First-principles data

At the DFT (PBEsol) level, PtAl$_2$ (space group P$\bar{3}$m1, #164) shows a density of states within about 0.2 eV of the Fermi level of 0.344 states/eV per atom, a mean Fermi velocity of 7.106 10⁵ m/s, a Drude plasma energy (mean over directions) of 6.432 eV, a Drude plasma energy (in the basal plane) of 6.109 eV, a Drude plasma energy (along c) of 7.032 eV and a resistivity times mean free path, ρλ (mean over directions) of 10.70 10⁻¹⁶ Ω m².
At the DFT (PBEsol) level, In5Sn (space group R32) shows a density of states within about 0.2 eV of the Fermi level of 0.477 states/eV per atom, an elastic constant C11 of 56.53 GPa, an elastic constant C12 of 49.72 GPa, an elastic constant C13 of 34.76 GPa, an elastic constant C33 of 59.22 GPa and an elastic constant C44 of -1.29 GPa.
At the PBE+SOC level, WMoGeSi (space group P3m1, #156) shows a density of states within about 0.2 eV of the Fermi level of 0.372 states/eV per atom and a mean Fermi velocity of 3.859 10⁵ m/s.
According to PW91, hcp Zr (uniaxial strain ∥ [11$\bar{2}$0]: +1.2%) has a density of states within about 0.2 eV of the Fermi level of 1.032 states/eV per atom, an energy relative to the unstrained cell of 0.932 meV/atom and a uniaxial stress, positive in tension of 0.984 GPa.
At the DFT (PBEsol) level, AlB2-type NbB2 (space group P6/mmm) (-1% biaxial strain in the (11-20) plane) shows a density of states within about 0.2 eV of the Fermi level of 0.327 states/eV per atom, a mean Fermi velocity of 8.369 10⁵ m/s, a Drude plasma energy (mean over directions) of 8.595 eV, a resistivity times mean free path, ρλ (mean over directions) of 6.069 10⁻¹⁶ Ω m², an energy relative to the unstrained cell of 3.828 meV/atom and a mean in-plane stress, positive in tension of -6.875 GPa.
At the DFT (PBE) level, CsCl-type TiRu (under 3 GPa pressure) shows a density of states within about 0.2 eV of the Fermi level of 0.258 states/eV per atom, a mean Fermi velocity of 7.159 10⁵ m/s, a Drude plasma energy (mean over directions) of 4.840 eV and a resistivity times mean free path, ρλ (mean over directions) of 14.95 10⁻¹⁶ Ω m².
According to DFT (PBE), Fe$_3$SnGe (space group R3m, #160) has a density of states within about 0.2 eV of the Fermi level of 0.541 states/eV per atom, a spin polarisation near the Fermi level of 16.62 % and a largest spin moment on one atom of 2.143 μB.
According to SCAN, Ag$_2$Ga$_3$ (space group P$\bar{3}$m1, #164) has a density of states within about 0.2 eV of the Fermi level of 0.345 states/eV per atom.
According to DFT (PBE), CaC2-type LuC$_2$ has a density of states within about 0.2 eV of the Fermi level of 0.228 states/eV per atom and a mean Fermi velocity of 10.29 10⁵ m/s.
At the r2SCAN meta-GGA level, W$_2$Ag(11$\bar{2}$0) surface (space group P$\bar{3}$m1, #164) (6.9 Å thick film) shows a density of states within about 0.2 eV of the Fermi level of 0.843 states/eV per atom.
According to DFT (PBEsol), MoSiC$_2$ (space group R3m, #160) has a density of states within about 0.2 eV of the Fermi level of 0.395 states/eV per atom, a mean Fermi velocity of 3.140 10⁵ m/s, a shear modulus (Hill average) of 99.18 GPa, a Young's modulus (Hill average) of 259.2 GPa, an elastic constant C11 of 389.8 GPa and an elastic constant C12 of 156.4 GPa.
According to r2SCAN meta-GGA, W$_6$Mo (space group R$\bar{3}$, #148) has a density of states within about 0.2 eV of the Fermi level of 0.392 states/eV per atom.
At the revPBE level, TiMo (space group Pm$\bar{3}$m, #221) (lattice fixed to that of TiRu) shows a density of states within about 0.2 eV of the Fermi level of 1.473 states/eV per atom, a mean Fermi velocity of 4.675 10⁵ m/s, a Drude plasma energy (mean over directions) of 9.325 eV and a resistivity times mean free path, ρλ (mean over directions) of 3.495 10⁻¹⁶ Ω m².
According to rev-vdW-DF2, bcc Nb(001) surface (16.5 Å thick film) has a density of states within about 0.2 eV of the Fermi level of 1.243 states/eV per atom.
According to DFT (PBE), Dy$_2$O$_2$Te (space group I4/mmm, #139) (ε$_{biax}$ = +1.5% in the (001) plane) has a density of states within about 0.2 eV of the Fermi level of 2.583 states/eV per atom, a spin polarisation near the Fermi level of -94.53 %, a largest spin moment on one atom of 4.734 μB, an energy relative to the unstrained cell of 4.444 meV/atom and a mean in-plane stress, positive in tension of 2.430 GPa.
At the r2SCAN meta-GGA level, CaSn$_2$Sb$_2$ (space group P$\bar{3}$m1, #164) (lattice fixed to that of CaZn$_2$Sb$_2$) shows a density of states within about 0.2 eV of the Fermi level of 0.472 states/eV per atom, a Drude plasma energy (mean over directions) of 4.449 eV, a Drude plasma energy (in the basal plane) of 3.945 eV, a Drude plasma energy (along c) of 5.316 eV, a resistivity times mean free path, ρλ (mean over directions) of 17.82 10⁻¹⁶ Ω m² and a resistivity times mean free path, ρλ (in the basal plane) of 21.71 10⁻¹⁶ Ω m².
At the r2SCAN meta-GGA level, NbC (space group Cmcm, #63) shows a density of states within about 0.2 eV of the Fermi level of 0.343 states/eV per atom, a mean Fermi velocity of 5.827 10⁵ m/s, a Drude plasma energy (mean over directions) of 5.313 eV and a resistivity times mean free path, ρλ (mean over directions) of 11.62 10⁻¹⁶ Ω m².
According to DFT (PBEsol), LiIrAl2 (space group Fm-3m) has a density of states within about 0.2 eV of the Fermi level of 0.389 states/eV per atom, a mean Fermi velocity of 7.792 10⁵ m/s, a shear modulus (Hill average) of 68.17 GPa, a Young's modulus (Hill average) of 176.9 GPa, an elastic constant C11 of 188.4 GPa and an elastic constant C12 of 124.4 GPa.
According to r2SCAN+SOC, Ga$_2$InNSb$_2$ (space group P3m1, #156) has a density of states within about 0.2 eV of the Fermi level of 0.238 states/eV per atom.
At the DFT (PBEsol) level, TaAl (space group Pm-3m) shows a density of states within about 0.2 eV of the Fermi level of 0.913 states/eV per atom.
According to DFT (PBEsol), Pt$_2$Al$_3$ (space group P$\bar{3}$m1, #164) has a density of states within about 0.2 eV of the Fermi level of 0.173 states/eV per atom, a Drude plasma energy (mean over directions) of 5.451 eV, a Drude plasma energy (in the basal plane) of 5.941 eV, a Drude plasma energy (along c) of 4.307 eV, a resistivity times mean free path, ρλ (mean over directions) of 16.97 10⁻¹⁶ Ω m² and a resistivity times mean free path, ρλ (in the basal plane) of 14.28 10⁻¹⁶ Ω m².
At the DFT (PBEsol) level, RhO$_2$ (space group P4$_2$/mnm, #136) (under 6 GPa pressure) shows a density of states within about 0.2 eV of the Fermi level of 0.579 states/eV per atom, a Drude plasma energy (mean over directions) of 3.833 eV, a Drude plasma energy (in the basal plane) of 4.017 eV, a Drude plasma energy (along c) of 3.436 eV, a resistivity times mean free path, ρλ (mean over directions) of 10.82 10⁻¹⁶ Ω m² and a resistivity times mean free path, ρλ (in the basal plane) of 10.37 10⁻¹⁶ Ω m².
According to revPBE, LaIn$_3$ (space group Pm$\bar{3}$m, #221) (uniaxial strain ∥ [110]: +3%) has a density of states within about 0.2 eV of the Fermi level of 0.526 states/eV per atom.
As measured, TaC (Fm-3m) at ambient pressure has a plasma energy of 7.9 eV (fit to optical phase data). At the DFT (PBEsol) level, rock-salt TaC (space group Fm$\bar{3}$m, #225) (under 8 GPa pressure) shows a density of states within about 0.2 eV of the Fermi level of 0.304 states/eV per atom, a mean Fermi velocity of 9.802 10⁵ m/s, a Drude plasma energy (mean over directions) of 8.416 eV and a resistivity times mean free path, ρλ (mean over directions) of 6.860 10⁻¹⁶ Ω m².
According to DFT (PBEsol), Ru$_2$GeTa (space group P4/mmm, #123) (remark: doubtful) has a density of states within about 0.2 eV of the Fermi level of 0.981 states/eV per atom, a mean Fermi velocity of 2.568 10⁵ m/s, a Drude plasma energy (mean over directions) of 4.274 eV, a Drude plasma energy (in the basal plane) of 4.954 eV, a Drude plasma energy (along c) of 2.390 eV and a resistivity times mean free path, ρλ (along c) of 27.68 10⁻¹⁶ Ω m².
At the DFT (PBEsol) level, tetragonal LaC2 (space group I4/mmm) shows a density of states within about 0.2 eV of the Fermi level of 0.335 states/eV per atom, a mean Fermi velocity of 7.360 10⁵ m/s, a Drude plasma energy (mean over directions) of 5.810 eV, a Drude plasma energy (in the basal plane) of 5.370 eV, a Drude plasma energy (along c) of 6.603 eV and a resistivity times mean free path, ρλ (mean over directions) of 12.12 10⁻¹⁶ Ω m².
According to r2SCAN meta-GGA, nickeline (NiAs) (space group P6$_3$/mmc, #194) (under 8 GPa pressure) has a density of states within about 0.2 eV of the Fermi level of 0.436 states/eV per atom and a mean Fermi velocity of 6.817 10⁵ m/s.
According to r2SCAN meta-GGA, LiCu$_2$Ge (space group Fm$\bar{3}$m, #225) has a density of states within about 0.2 eV of the Fermi level of 0.226 states/eV per atom and a mean Fermi velocity of 11.05 10⁵ m/s.
According to DFT (PBE), CoCuAl2 (space group Fm-3m) has a density of states within about 0.2 eV of the Fermi level of 0.517 states/eV per atom and a mean Fermi velocity of 5.523 10⁵ m/s.
According to DFT-LDA, Li2AuGa (space group F-43m) has a density of states within about 0.2 eV of the Fermi level of 0.287 states/eV per atom and a mean Fermi velocity of 10.57 10⁵ m/s.
According to r2SCAN meta-GGA, beta-Sn (space group I41/amd) (-1% biaxial strain in the (001) plane) has a density of states within about 0.2 eV of the Fermi level of 0.431 states/eV per atom, a mean Fermi velocity of 13.40 10⁵ m/s, a Drude plasma energy (mean over directions) of 9.049 eV, a Drude plasma energy (in the basal plane) of 9.282 eV, a Drude plasma energy (along c) of 8.564 eV and a resistivity times mean free path, ρλ (mean over directions) of 8.674 10⁻¹⁶ Ω m².
At the DFT (PBE) level, a sheet of 2H-TaS$_2$ (space group P6$_3$/mmc, #194) (number of layers: 3) shows a density of states within about 0.2 eV of the Fermi level of 0.735 states/eV per atom.